r²SCAN0 run on hexagonal neodymium oxide finished: atomic volume = 15.3 Å³/atom [expt.: Nd2O3 (P321): volume = 15.35 Å³/atom (diffraction)]
HSE03 run on Rb2CrF5 (P4/mmm), +4.5% biaxial strain in the (001) plane finished: atomic volume = 21.0 Å³/atom [expt.: unstrained Rb2CrF5 (Pnma): volume = 16.11 Å³/atom (diffraction)]
r²SCAN+U run on ZnFeRhO4 (#74) finished: atomic volume = 10.9 Å³/atom
r2SCAN meta-GGA run on TmNi10Si2 (#129) finished: atomic volume = 11.6 Å³/atom [expt.: volume = 11.94 Å³/atom (diffraction)]
r²SCAN+D3(BJ) run on MoW3Te8 (#9) finished: atomic volume = 26.0 Å³/atom
GFN1-xTB (tight binding) run on Ge3Si2C (#156), biaxially strained by +1% in the (10-10) plane finished: atomic volume = 20.0 Å³/atom
r²SCANh run on cubic perovskite cesium calcium hydride finished: atomic volume = 19.5 Å³/atom
r2SCAN meta-GGA run on SrPdO3 (#167) finished: atomic volume = 12.3 Å³/atom
DFT-LDA run on Nb (niobium), biaxially strained by -1% in the (001) plane finished: atomic volume = 17.2 Å³/atom [expt.: unstrained Nb (Im-3m): volume = 18.56 Å³/atom (diffraction)]
r²SCAN+rVV10 run on Na2BeGeCl6 (#146) finished: atomic volume = 24.3 Å³/atom
r²SCAN+rVV10 run on FrPaTe3 (Pm-3m) finished: atomic volume = 41.5 Å³/atom
r2SCAN meta-GGA run on CuSeO4 (copper selenate) (#20) finished: atomic volume = 14.0 Å³/atom